First-principles data

As measured, InAs (F-43m) has a volume of 27.79 Å³/atom (diffraction). Within LDA, InAs (P4/nmm) is found to have a volume per atom of 22.8 Å3/atom.

Zr on the Nb site in beta-W-type InNb3 (1/24 substitution) was studied in BEEF-vdW (remark: doubtful: it includes the strain energy of another functional's geometry), where its substitution energy E_sub equals -0.17 eV.

CrCaO3 (P-1) was studied in HSE, where its theoretical energy band gap equals 2.07 eV.

Within r2SCAN+D3(BJ), a neutral O-site vacancy in VRbOBr4 (C2) (28 atoms/cell) (remark: doubtful: differences from other cells or methods may come from unequal k-meshes, smearings or other settings) is found to have a largest atomic spin magnetic moment of 0.914 μ_B.

Within HSE, C6H15N3O10P2 (P21) is found to have a theoretical energy band gap of 5.98 eV.

the CoMoSi (110) surface (F-43m) (7.8 Å thick film) was studied in GGA-PBEsol, where its conduction band minimum below the vacuum level equals 4.81 eV.

Within HSE, CdAl2SeS3 (P1) is found to have a theoretical energy band gap of 3.58 eV.

RuMgLa4 (F-43m) was studied in r²SCAN, where its elastic shear modulus equals 15.3 GPa, its Young modulus equals 41.3 GPa, its Poisson ratio (ν) equals 0.35, its mass per unit volume equals 6.16 g/cm3, its bulk modulus (K) equals 44.6 GPa and its universal anisotropy equals 0.03.